First-principles data

| compound | symmetry | system | theory | result | expt. |
|---|---|---|---|---|---|
| CdPSe3 | R-3 | sheet, 2 layers | r2SCAN+D3(BJ) | cleavage energy Ecl 0.29 J/m^2 | - |
| CdPbSe2 | P-4m2 | - | LDA | softest optical mode frequency at q = 0 (negative if unstable) 25.32 cm⁻¹ | - |
| Fe2(O2)(P2O7) | P-1 | - | r2SCAN+U | V/N 14.7 Å^3/atom | - |
| CsRbCd2Br6 | Fm-3m | - | PBE+D3(BJ) | V/N 33.7 Å^3/atom | - |
| Ba2HfTiO6 | Fm-3m | - | r²SCAN | density ρ 7.29 g/cm³; decomposition energy ΔEd (compound minus competing phases) 5 meV per atom; energy of cohesion 6.74 eV per atom | - |
| LiAlV4O6 | P-31m | - | r2SCAN+U | site magnetic moment (max.) 2.14 Bohr magnetons; magnetisation μ0M 0.00 T; energy of the lowest non-ferromagnetic order relative to the ferromagnetic state -581.6 meV per magnetic atom | - |
| orthorhombic CaMoO3 | - | - | r2SCAN+U | calculated band gap 1.26 eV | - |
| CaBe2Ge2-type NdNi2As2 | - | - | a learned potential, at 300 K with vibrations, on a structure that the potential relaxed and DFT didn't | mean atomic volume at T = 300 K from a machine-learned force field with lattice vibrations 16.43 Å^3/atom | volume 16.15 Å³/atom (diffraction) |